First-principles data

HfZr2S5Te in P1, under biaxial strain of +1% in the (001) plane / rev-vdW-DF2 / average volume per atom: 24 Å³ per atom
Ca3Sb2 in Pnma / r2SCAN+rVV10 / average volume per atom: 32 Å³ per atom
Zr3Rh2Ga4 in P-6, under 4 GPa pressure / rVV10 / average volume per atom: 17 Å³ per atom
Ba2NiZnN in P4/mmm / r²SCAN / average volume per atom: 24 Å³ per atom
Ga4WO6Se2 in Pm / r2SCAN+rVV10 / average volume per atom: 13 Å³ per atom
LaIr3O6 in C2/m / r²SCAN / average volume per atom: 14 Å³ per atom
AgInGa5 in P4/mmm / r2SCAN+SOC / average volume per atom: 20 Å³ per atom
PdPtAg2 in R3m / r²SCAN / average volume per atom: 16 Å³ per atom
MnRh6Cu in P4/mmm / r²SCAN / average volume per atom: 13 Å³ per atom
Ac2AsO2 in P-1 / r²SCAN / average volume per atom: 23 Å³ per atom
Fe3Cr2Sb(PO4)6 in P1 / r2SCAN+U / average volume per atom: 12 Å³ per atom
L12 Ni3Sn in Pm-3m, +2.4% uniaxial strain parallel to [001] / MS-B86bl / average volume per atom: 13 Å³ per atom [measured: unstrained Ni3Sn (Pm-3m): volume = 13.03 Å³/atom (diffraction)]
Bi4Se3 in R-3m / PET-OMat-S+D3(BJ) (machine-learned potential) / average volume per atom: 30 Å³ per atom
Pd3Pb2Te2 in Pmmn / r2SCAN+rVV10 / average volume per atom: 24 Å³ per atom [measured: volume = 23.04 Å³/atom (diffraction)]
Gd2HgS4 in Fd-3m / r²SCAN / average volume per atom: 26 Å³ per atom
ordered ZnSe0.25S0.75 in I-42m / r²SCAN / average volume per atom: 20 Å³ per atom
Fe2GeO5 in P-1 / r2SCAN+U / average volume per atom: 11 Å³ per atom
V19S36 in P1 / r²SCAN / average volume per atom: 18 Å³ per atom
Bi2CoRuO8 in Cmmm / r2SCAN+U / average volume per atom: 12 Å³ per atom
Hg5S2SeTe2 in R3m / r2SCAN+D3(BJ)-ATM / average volume per atom: 30 Å³ per atom
double perovskite Sr2CuWO6 / PBEsol / average volume per atom: 12 Å³ per atom [measured: volume = 12.40 Å³/atom (diffraction)]
AuCr3O8 in C2/m / r2SCAN+U / average volume per atom: 15 Å³ per atom
Zr2TiZnN in P4/mmm / r²SCAN / average volume per atom: 16 Å³ per atom
Ca3SnO4 in P21/c / r²SCAN / average volume per atom: 16 Å³ per atom
TiPt2Se5Te in Cm / optB88-vdW / average volume per atom: 24 Å³ per atom
(BF3)(SOF2)(CF4)2 in P1 / r2SCAN+D4 / average volume per atom: 14 Å³ per atom
Ga6PNSb4 in C222 / r²SCAN / average volume per atom: 24 Å³ per atom
LiNbO3 in R3 / HSE06 / average volume per atom: 11 Å³ per atom [measured: LiNbO3 (R3c): volume = 10.62 Å³/atom (293 K, diffraction)]
Hf2Mo4Ga3C3 in C2/c / r²SCAN / average volume per atom: 14 Å³ per atom
AgCu3I4 in R3m / r²SCAN / average volume per atom: 29 Å³ per atom
Th4GeAsTe2 in P2/m / r2SCAN+rVV10 / average volume per atom: 30 Å³ per atom
Fe7Al2 in P-3m1, under 5 GPa pressure / MEAM (force field) / average volume per atom: 12 Å³ per atom